Simulation summary

Q: What does PBE+D3(BJ) give for a free-standing 2D crystal of Bi2Te3 (R-3m) (N = 2 layers)?
A: The cleavage energy Ecl is 0.45 J/m².

Q: What does PET-OMat, quasi-harmonic to first order, on a structure that the potential relaxed and DFT didn't give for W2Tb2C3 (C2/m)?
A: The direction-averaged linear CTE at 300 K (MLIP) is 5.5 ppm/K, the average coefficient of linear thermal expansion between 300 and 1000 K from a machine-learned interatomic potential is 6.3 ppm/K, the Grüneisen parameter γ at 300 K (MLIP) is 1.21 and the αV KT (300 K, ML potential) is 2.69 MPa/K.

Q: What does r2SCAN give for antiperovskite PbCa3N?
A: The ρ is 4.81 g cm⁻³, the formation energy ΔEcp relative to the most competing phases is -8 meV per atom, the cohesive energy is 3.70 eV atom⁻¹ and the electronic DOS g(EF) is 0.55 per eV per atom.

Task: estimate the PBEsol result for AlIn (Fd-3m).
Answer: lowest optical phonon frequency at Γ (imaginary shown as negative) 99.90 cm⁻¹

Task: estimate the r2SCAN result for NbTi4C4N (Imm2).
Answer: ρ 5.62 g cm⁻³, formation energy ΔEcp relative to the most competing phases 3 meV per atom, cohesive energy 7.18 eV atom⁻¹ and electronic DOS g(EF) 0.25 per eV per atom

Q: What does r2SCAN give for NbRhO4 (I41md)?
A: The ρ is 6.41 g cm⁻³ and the cohesive energy is 5.94 eV atom⁻¹.

Q: What does r2SCAN+U give for TiTaO4 (Cmmm)?
A: The calculated direct gap Eg^dir is 0.60 eV.

Q: What does PBE give for a (010) slab of WTi (Cmmm) (11.4 Å thin film)?
A: The electron work function is 4.56 eV.

Q: What does r2SCAN+rVV10 give for BeLiPO4 (Pna21)?
A: The net magnetic moment μ is 0.00 Bohr magnetons per atom.

Q: What does PBE give for ZrNaS2 (P63/mmc)?
A: The mean atomic volume is 20.0 A^3/atom.

Q: What does r2SCANh give for AlSrSiH (P-3m1)?
A: The mean atomic volume is 19.3 A^3/atom.

Q: What does r2SCAN give for GaFeAs2 (I-42d)?
A: The calculated VBM–CBM gap is 0.48 eV.

Q: What does PBEsol give for rock-salt ScAs (Fm-3m)?
A: The intrinsic resistivity at 300 K is 14.1 μΩ·cm.
Measurements on it find a resistivity of 219 μΩ cm (powder, 300 K, four-lead).

Q: What does r2SCAN give for SnSi3 (P3m1) ((0001) biaxial strain, ε∥ = -2.4%, ε⊥ = 0)?
A: The mean distance to the closest neighbouring atom is 2.389 Å, the d_min(Sn–first shell) is 2.493 Å and the maximum distance from Sn to its first-shell neighbors is 2.579 Å.

Task: estimate the PBEsol result for Hf2N2S (P-3m1) (at 12 gigapascals).
Answer: mean atomic volume 13.1 A^3/atom

Q: What does G0W0 with spin-orbit coupling give for PbTeO3 (P21/c)?
A: The calculated VBM–CBM gap is 3.65 eV.

Q: What does r2SCAN+rVV10 give for Ga5Te6Cl3 (Pm)?
A: The mean atomic volume is 33.0 A^3/atom.

Task: estimate the HSE06 result for Pb(OH)Cl (C2/m).
Answer: calculated direct gap Eg^dir 3.82 eV

Q: What does PBE give for CrSeBr (I41md)?
A: The ρ is 4.86 g cm⁻³, the formation energy ΔEcp relative to the most competing phases is 17 meV per atom and the cohesive energy is 3.35 eV atom⁻¹.

Q: What does r2SCAN give for WP2 (C2/m)?
A: The ρ is 9.25 g cm⁻³, the cohesive energy is 5.30 eV atom⁻¹ and the electronic DOS g(EF) is 0.25 per eV per atom.
Measurements on it find a density of 9.3 g/cm³ (α).

Q: What does r2SCAN give for VSeCl (I41md)?
A: The ρ is 4.18 g cm⁻³ and the cohesive energy is 4.07 eV atom⁻¹.

Q: What does LDA give for hexagonal NiSb (at 5 gigapascals) (remark: doubtful)?
A: The avg. Fermi velocity vF is 6.335 10⁵ m/s.

Q: What does PBE+D3(BJ) give for a free-standing 2D crystal of PtSeTe (remark: doubtful)?
A: The VBM depth below vacuum is 5.55 eV.

Task: estimate the PET-MAD, harmonic (on a structure that the potential relaxed and DFT didn't) result for RbMgRhI6 (Imma) (element: Rb).
Answer: frequency of the softest zone-centre optic mode with a machine-learning interatomic potential (negative when imaginary) -23 cm⁻¹, MLIP highest zone-center phonon frequency without the non-analytical correction 226 cm⁻¹, lowest phonon frequency at cell-doubling wavevectors from a machine-learning potential (negative if imaginary) -26 cm⁻¹, MLIP minimum phonon frequency ω_min (negative if imaginary, otherwise 0) -26 cm⁻¹ and highest phonon wavenumber calculated with a machine-learning force field 230 cm⁻¹

Q: What does r2SCAN give for zinc-blende ZnSe (F-43m) (+1% biaxial strain in the (001) plane)?
A: The E_strain is 1.221 meV per atom and the half-trace of the in-plane stress tensor (compression negative) is 0.809 GPa.

Task: estimate the LDA result for ZnGeN2 (R3m).
Answer: mean atomic volume 11.4 A^3/atom
As measured, ZnGeN2 (Pna21) has a volume of 11.40 Å³/atom (diffraction).

Q: What does r2SCAN give for GaTi4C3 (P63/mmc)?
A: The E_f is -0.94 eV atom⁻¹.

Task: estimate the HSE06+D3 result for MoVO5 (P4/n).
Answer: calculated VBM–CBM gap 3.25 eV
When it is measured, the optical gap is 0.9 eV (direct allowed plot, lower of two edges, photoacoustic spectroscopy).

Task: estimate the PBE result for Mo2Y5O12 (C2/m).
Answer: E_f -3.08 eV atom⁻¹

Task: estimate the r2SCAN result for Ti9Sr7P4O16 (I4mm).
Answer: ρ 4.60 g cm⁻³, formation energy ΔEcp relative to the most competing phases 49 meV per atom, cohesive energy 6.01 eV atom⁻¹ and electronic DOS g(EF) 0.22 per eV per atom

Task: estimate the r2SCAN+rVV10 result for Sc2MnSe4 (Cmmm).
Answer: mean atomic volume 22.2 A^3/atom

Q: What does r2SCAN give for NaK3F4 (Fmm2)?
A: The ρ is 2.57 g cm⁻³, the formation energy ΔEcp relative to the most competing phases is 40 meV per atom and the cohesive energy is 3.79 eV atom⁻¹.